H4B2O4 (space group P21/c, No. 14)
functional: r2SCAN+rVV10
theoretical energy gap: 5.17 eV

TlGeVI6 (space group P312, No. 149)
functional: r2SCAN+U+rVV10
theoretical energy gap: 0.27 eV

K2MgPu3O12 (space group P-1)
functional: r2SCAN+U
theoretical energy gap: 1.35 eV

ordered Cd0.5Hg0.25Zn0.25Te (space group P-4m2, No. 115)
functional: hybrid DFT (HSE06)
theoretical energy gap: 1.16 eV

CaMgAg3AuIn2 (space group R3m), R3m order with 17% unlike pairs
functional: DFT (PBEsol)
theoretical energy gap: 0.00 eV

HfTiPd2Sn2 (space group Pm)
functional: hybrid DFT (HSE06)
theoretical energy gap: 0.65 eV

Ag2Cu (space group Fmmm), (110) surface, 7.6 Å film
functional: hybrid DFT (HSE06)
theoretical energy gap: 0.00 eV

BaAl2O4 (space group P6322, No. 182)
functional: r2SCAN0
theoretical energy gap: 6.65 eV
experiment: BaAl2O4 (P63): optical gap 6.5 eV (roughly, at 10 K, by ultraviolet excitation spectroscopy, on a powder)

CaNi2O4 (space group P-1, No. 2)
functional: hybrid DFT (HSE06)
theoretical energy gap: 2.35 eV

ordered SnSe0.5S1.5 (space group P-1, No. 2)
functional: hybrid DFT (HSE06)
theoretical energy gap: 1.61 eV

Zn7BeSe7Te (space group P3m1, No. 156)
functional: revPBE0
theoretical energy gap: 2.22 eV

C12H13NO3 (space group P21)
functional: hybrid DFT (HSE06)
theoretical energy gap: 4.80 eV